Simulation summary

Within r2SCAN+D3(BJ), a two-dimensional crystal of monoclinic Hf2ZrTaSe8 (hafnium zirconium tantalum selenide) in Pm (2L) is found to have a near-Fermi-level density of states (DOS, window half-width ≈ 0.2 eV) of 0.299 states/eV per atom.
Within linear response in r2SCAN, hexagonal Na3BaGe3 (sodium barium germanide) in P6_3/m is found to have an electron-phonon mass enhancement parameter λ of 0.54.
CaAg2Se2 in P-3m1 was studied in vdW-DF2, where its incompressibility equals 44 GPa.
Within r²SCAN, trigonal NaAgCdSeS in P3m1 (superlattice, 1/1 stacking) is found to have a formation enthalpy of -0.72 eV per atom.
rhombohedral Ca2AuN (calcium gold nitride) in R-3m was studied in PET-OMat-S (machine-learned potential), where its cell volume per atom equals 20.7 A^3/atom. Experiment gives Ca2AuN (Cmcm) a volume of 19.89 Å³/atom (diffraction).
triclinic Ag2W2O7 (silver tungsten oxide) in P-1 was studied in r2SCAN with spin–orbit coupling, where its intrinsic thermopower at 900 K with a scattering rate proportional to the density of states equals -887 uV/K.
H_i in monoclinic Sr2ZnWO6 (strontium zinc tungsten oxide) in P2_1/c was studied in HSE (remark: The perfect crystal gains by a distortion that a defect or a carrier set off in another calculation, so it is probably unstable at 0 K, and these numbers are for the undistorted form), where its (0/1+) defect level above the top of the valence band equals 3.85 eV, its (0/1+) defect level below the bottom of the conduction band equals 0.73 eV, its (1-/0) defect level above the top of the valence band equals 4.39 eV and its (1-/0) defect level below the bottom of the conduction band equals 0.20 eV.
Within HSE, monoclinic K3Er2YSe6 (potassium erbium yttrium selenide) in C2/m (remark: 4f levels left out) is found to have a calculated lowest direct bandgap of 3.31 eV.